Sr2Pt2Al in Immm, no. 71; PBEsol; calculated band gap 0.00 eV
Sb4Se3S3 in Pmc21, no. 26; G0W0 with spin-orbit coupling; calculated band gap 1.47 eV; vs lab value: Sb4Se3S3 (alloy, Pnma): band gap 1.33 eV (nanostructure, optical absorption)
Mg2Sn(CN2)N2 in P-3m1, no. 164; HSE06; calculated band gap 3.95 eV
BaSrCrTaO6 in F-43m, at 8 GPa; HSE12 (remark: not the ground state); calculated band gap 4.32 eV
Mg2In in P-62m, no. 189; r2SCAN; calculated band gap 0.00 eV; vs lab value: band gap 0 eV (a metal, no gap)
LaNiRhGa in R3m, no. 160; r2SCAN; calculated band gap 0.00 eV
Ca2NiAl4Si2 in I4/mmm; r2SCAN; calculated band gap 0.00 eV
CuAuSi2 in P2/m, no. 10; r2SCAN; calculated band gap 0.00 eV
trigonal Se in P3221, no. 154; r2SCAN; calculated band gap 1.33 eV; vs lab value: band gap 1.8 eV (0 K)
pyrite PtP2; HSEsol; calculated band gap 1.66 eV
Co2PtPdSi2 in P-4m2; r2SCAN; calculated band gap 0.00 eV
LuAgSSe in R-3m, no. 166, +1.5% biaxial strain in the (11-20) plane; HISS; calculated band gap 2.62 eV
Sc4SnN3 in P63/mmc; HSE06; calculated band gap 0.00 eV
CuAlxFe1−xS2 (x = 0.25) in I-42d, no. 122, statistically disordered mixed crystal; HSE06; calculated band gap 1.58 eV
Zn5In2S8 in I-4m2, no. 119; HSE06; calculated band gap 2.65 eV; vs lab value: Zn5In2S8 (hexagonal): band gap 2.84 eV
C7H6ClNS in P-1, no. 2; HSE06; calculated band gap 3.16 eV
Sr24Hf5SiO36 in P-3, no. 147; HSE06; calculated band gap 5.02 eV
Mn3FePt2Ni6 in Pmm2, no. 25; PBEsol+DMFT; calculated band gap 0.00 eV
La2Sc4Sb2S in Cm, no. 8; HSE06; calculated band gap 0.00 eV
AlMoF6 in Fm-3m, no. 225; HSE06; calculated band gap 4.51 eV
BaBiBS4 in C2/m, no. 12; r2SCAN; calculated band gap 2.34 eV; vs lab value: band gap 2.34 eV (experimental value quoted from Geng et al.)
ScGeIO6 in P312; HSE06 (remark: doubtful: the cell's symmetry or starting geometry may have kept it from a lower structure); calculated band gap 2.37 eV
Te-I; HSEsol; calculated band gap 0.64 eV; vs lab value: band gap 0.34 eV (hexagonal)
BaSr3Ti2Tc2O12 in P4/mmm; r2SCAN; calculated band gap 1.41 eV
Pb3SnS4 in Amm2, no. 38, +1.6% biaxial strain in the (001) plane; HSE06; calculated band gap 1.52 eV
CoGaV3Se8 in R3m, no. 160; HSE06; calculated band gap 1.26 eV
Sc2Cr4Si5 in Ibam; r2SCAN; calculated band gap 0.00 eV
RbPu2F7 in Cmmm; HSE06; calculated band gap 3.73 eV
t-ZrO2; HSE06; calculated band gap 5.71 eV; vs lab value: band gap 5.8 eV (tetragonal)
PbBi3 in C2/m, no. 12; r²SCAN+rVV10; calculated band gap 0.00 eV
Pd4Cu3Sn2 in C2/m, no. 12, -2% biaxial strain in the (100) plane; r2SCAN; calculated band gap 0.00 eV
MgIrRuFeC in Pmmm, no. 47; PBEsol+DMFT (remark: not the ground state); calculated band gap 0.00 eV